Computed values

Formula  Symmetry  Theory  Bulk modulus K [GPa]  experiment
CaAg$_4$Zn$_8$  No. 139  r2SCAN meta-GGA  83  -
MgHfZn  No. 129  DFT (PBEsol)  71  -
ZnH2Se2O8  P21/c  r2SCAN meta-GGA  37  -
W3B  Cmcm  r2SCAN meta-GGA  333  -
Sc$_3$Ru$_2$In  No. 123  r2SCAN meta-GGA  113  -
In8Sn2O15  C2/c  r2SCAN meta-GGA  165  -
Ti$_5$Ga$_3$  No. 65  DFT (PBEsol)  128  -
NbRh$_4$Zn$_5$  No. 65  r2SCAN meta-GGA  178  -
ScRh$_5$  No. 65  r2SCAN+rVV10  232  -
hexagonal CsMnF$_3$  -  r2SCAN+U  56  -
CaTi$_2$Ir$_2$  No. 139  r2SCAN meta-GGA  137  -
CuInSeS  No. 9  r2SCAN meta-GGA  67  -
perovskite KMgF$_3$  -  BEEF-vdW  63  bulk modulus 75 GPa (cubic perovskite, adiabatic)
AuHg$_8$As$_{15}$  No. 8  r2SCAN+rVV10  26  -
CsTa₂WTeSe₃S₂  Cm  r2SCAN meta-GGA  35  -
Pd$_2$SnSe$_3$  No. 164  r2SCAN meta-GGA  61  -
SrCaCrF$_7$  No. 62  r2SCAN+U  69  -
hcp Mg  -  BEEF-vdW  35  bulk modulus 35.6 GPa (experimental value quoted from the AIP Handbook)
Ba2SrCaSb2O  Immm  r2SCAN+rVV10  44  -
Pt$_3$AuSn$_8$  No. 148  PET-MAD-S 1.6 (machine-learned potential)  89  -
Fr$_2$K$_2$OBrCl  No. 107  PET-MAD-S 1.6 (machine-learned potential)  14  -
Ba$_8$Rh$_3$Se  No. 166  r2SCAN+rVV10  13  -
RbZr$_2$(AsO$_4$)$_3$  No. 167  r2SCAN meta-GGA  101  -
MnOs  No. 51  r2SCAN meta-GGA  208  -